According to r²SCAN, FePt12In3 (P4/mmm) has a states at Fermi level with spin-orbit coupling of 0.69 per eV per atom.

According to r2SCAN+rVV10, the (210) face of clausthalite (PbSe) (PbSe termination above PbSe, from the bulk band edges) has a surface ionization energy of 4.5 eV.

According to r²SCAN, Rh3ScSi7 (R-3c, no. 167) has a bulk modulus of 173 GPa.

At the r²SCAN level, NiAu4S3 (C2/c) shows a density of 9.38 g/cm³, an energy above competing phases of 38 meV/atom and a cohesive energy of 3.57 eV/atom.

According to r²SCAN, NbPd2ScSn2 (Pmn21, no. 31) (300 K) has a lattice thermal conductivity (a) of 11 W/(m K), a lattice thermal conductivity (b) of 9.2 W/(m K) and a lattice thermal conductivity (c) of 11 W/(m K).

At the r2SCAN+rVV10 level, Cmce Ga(100) on P-3m1 BaMg2Bi2(10-11) shows a shortest distance across of 2.68 Å.

According to GFN1-xTB (tight binding), Al2As5Ga2In (I-4m2, no. 119) has a lowest optical phonon at the zone centre (negative if imaginary) of 28.08 cm⁻¹.

In the lab, CoF4Rb2 (I4/mmm) shows a Néel temperature of 101 K (from the magnetic properties). At the r2SCAN+U level, CoF4Rb2 (I4/mmm, no. 139) shows a Neel temperature of 50 K, a mean field temperature of 120 K, a Curie Weiss temperature of -123 K, a magnon bandwidth of 21 meV and a fastest magnon speed of 9.2 km/s.

According to r²SCAN, AgCoV4 (P4/mmm, no. 123) (constrained to the Ti4CoAg lattice) has a lowest optical phonon at the zone centre (negative if imaginary) of -122.2 cm⁻¹.

According to r²SCAN, Al2CaO8Si2 (P-3c1, no. 165) has a mean Bader charge (Ca) of 1.69 e, a mean Bader charge (Al) of 2.58 e, a mean Bader charge (Si) of 3.33 e and a mean Bader charge (O) of -1.69 e.

At the r²SCAN level, Li2SrPbO4 (I-42m) shows a field gradient Vzz (Li) of 0.37 ×10²¹ V/m², a field gradient's asymmetry (Li) of 0.00, a quadrupole coupling size (Li) of 0.358 MHz, a highest NQR line (Li) of 0.179 MHz, a field gradient Vzz (Sr) of 1.14 ×10²¹ V/m² and a field gradient's asymmetry (Sr) of 0.00.

At the r2SCAN+U level, AlTaVO6 (P42nm) shows a quadrupole coupling size (Ta) of 1188 MHz, a highest NQR line (Ta) of 254 MHz, a field gradient Vzz (V) of 7.93 ×10²¹ V/m², a field gradient's asymmetry (V) of 0.02, a quadrupole coupling size (V) of 9.98 MHz and a highest NQR line (V) of 2.14 MHz.